DFT results

Formula, Symmetry, System, Method, Remark, Result, experimental value
AuRu2O3F6, Cm, "Ru 3d core level, reference: ruthenium, in space group 194", r²SCAN, -, initial-state CLS 1.99 eV, -
Hg₂MnF₆, P1̄, -, r²SCAN+U+rVV10, -, V/N 14.2 Å³/atom, -
BaSrSe2O6, R-3, -, HSE, -, calculated E_gap 5.66 eV, -
FePd6Au3, P21/m, -, r²SCAN, -, EFG tensor eigenvalue V_zz for Fe -0.94 ×10²¹ V/m²; asymmetry parameter η of the Fe EFG tensor 0.61, -
In₂HfBr₆, R3̄, -, r²SCAN+rVV10, -, net spin moment 0.00 μ_B/atom, -
Zr₃N₄, R3̄m, -, GGA-PBEsol, -, "frequency of the lowest Γ-point optical mode (negative values denote imaginary frequencies) 89.03 cm-1; mean phonon thermal conductivity κ_ph at a temperature of 300 K 8.440 W m-1 K-1; κ_ph(300 K) perpendicular to the c axis 9.035 W m-1 K-1; κ_L,c(300 K) 7.249 W m-1 K-1; orientation-averaged phonon thermal conductivity at 300 K for isotopically pure material 8.540 W m-1 K-1", -
Zr1.5Hf0.5Si, I4/mcm, random alloy, r²SCAN, -, formation energy from the elements -0.81 eV atom⁻¹, -
BaMgCu₂Si₂, P3̄m1, -, r²SCAN, -, product of resistivity and electron mean free path along the least favourable axis 19.9 ×10⁻¹⁶ Ω m², -
La3InO3, C2/m, "neutral In vacancy, 28-atom cell", r²SCAN, -, maximum host-atom displacement Δr_max 0.225 Å, -
Sr2MgIr4Ge3, P-4m2, -, r²SCAN, -, density of states at the Fermi level with spin-orbit coupling 0.36 per eV per atom, -
SrAu₂F₈, I422, conduction electrons, HSE06+SOC, -, 900 K Seebeck coefficient when doped to 1e+18 carriers per cubic centimeter -812 μV K⁻¹; 900 K Seebeck coefficient when doped to 1e+19 carriers per cubic centimeter -614 μV K⁻¹; 900 K Seebeck coefficient when doped to 1e+20 carriers per cubic centimeter -415 μV K⁻¹; 900 K Seebeck coefficient when doped to 1e+21 carriers per cubic centimeter -217 μV K⁻¹, -
CdGa₄Sb₄S, I4̄, -, r²SCAN, -, V/N 28.1 Å³/atom, -
Ca₄Sn₂N, I4₁/amd, -, r²SCAN, -, absorption cross section per unit volume of a small sphere in water from 400 to 700 nm 15 μm²/μm³; absorption cross section per unit volume of a small sphere in water from 700 to 1350 nm 6.7 μm²/μm³, -
CoNi₂Ge₂, C2/m, -, r²SCAN, -, net spin moment 0.00 μ_B/atom, -
Sr₂CaS₃, Immm, -, r²SCAN+rVV10, -, max. phonon frequency 317 cm-1; frequency of the uppermost LO branch as q → 0 317 cm-1; DOS-weighted average phonon frequency ω_av 175 cm-1; Debye temperature from the first moment of the phonon density of states 336 K; maximum phonon gap 0 cm-1; zero-point energy 32.6 meV atom⁻¹, -
Sc₇Rh₂Bi₂, Imm2, -, r²SCAN, -, n(Sc 3d) per atom summed over filled states 1.8; band center ε_3d − E_F of occupied Sc states -1.70 eV; n(Rh 4d) per atom summed over filled states 8.4; band center ε_4d − E_F of occupied Rh states -2.85 eV; n(Bi 6s) per atom summed over filled states 1.7; band center ε_6s − E_F of occupied Bi states -11.42 eV, -
C₅H₁₈N₂O₂₁Se₆V₃, P1, -, r²SCAN+U+rVV10, -, C45 2.6 GPa; C46 0.0 GPa; C56 5.5 GPa, -
Rb₂Pd₃HfS₆, Fmmm, -, r²SCAN, -, electron band mass 0.89 m0, -
Dy5Ni2Sb, I4/mcm, -, r²SCAN, -, n(Dy 5d) per atom summed over filled states 2.2; band center ε_5d − E_F of occupied Dy states -1.80 eV; n(Ni 3d) per atom summed over filled states 8.8; band center ε_3d − E_F of occupied Ni states -1.97 eV; n(Sb 5s) per atom summed over filled states 1.5; band center ε_5s − E_F of occupied Sb states -9.92 eV, -
YNi, P6₃/mmc, -, GGA-PBEsol, -, V/N 20.0 Å³/atom, YNi (Pnma): volume 20.34 Å³/atom (diffraction)
GdCuGe, P63/mmc, -, PET-OMat-S (machine-learned potential), -, G_H 51.39 GPa; Hill-averaged Young's modulus 127.2 GPa; elastic stiffness coefficient c11 176.2 GPa; elastic stiffness coefficient c12 51.13 GPa; elastic stiffness coefficient c13 53.27 GPa; elastic stiffness coefficient c33 92.13 GPa, -
ZnWO4, P2/c, +2% uniaxial strain along [010], r²SCAN, -, "calculated direct gap E_g,dir 3.325 eV", -
Bi₇Ru₃O₁₈, Cm, -, r²SCAN, -, energy offset ΔE to the next same-spin valence band 0.15 eV, -
tetradymite-type Bi₂Te₂Se, R3̄m, point defect F_Te, HSE, further charges may be stable, charge-state transition level (0/+1) referenced to the VBM 0.71 eV; charge-state transition level (0/+1) under the CBM 0.00 eV, -